Calculated properties

As measured, YTl (Pm-3m) has a = 3.751 Å (diffraction).
Q: What does PBEsol give for CsCl-type YTl [#221]?
A: The ρ_calc is 9.329 g/cm3, the average nearest-neighbour interatomic distance is 3.237 Å, the lattice parameter along the a axis is 3.737 Å and the mean distance d_avg of the 8 nearest atoms from the Tl site is 3.237 Å.

Q: What does r²SCAN give for CaRuRh2Si2 [#74]?
A: The net magnetization is 0.0 μB/atom.

Task: estimate the r²SCAN+rVV10 result for BaZnF4 [Cmc21].
Answer: ΔEf -3.4 eV/atom

Q: What does r²SCAN give for Li3LuAs2 [#164]?
A: The atomic volume is 17 Å³ per atom.

Task: estimate the r²SCAN result for CoPtO2 [R-3m].
Answer: ΔEf -1.1 eV/atom

Q: What does r²SCAN+rVV10 give for MgAlGe [P4/nmm]?
A: The atomic volume is 18 Å³ per atom.

Task: estimate the PBE+D3(BJ) result for an ultrathin sheet of Sb4Se3Te3 [#6] (2L).
Answer: cleavage energy 0.4 J/m²

Q: What does r²SCAN give for TaVO5 [P4/n]?
A: The theoretical lowest direct bandgap is 2.41 eV.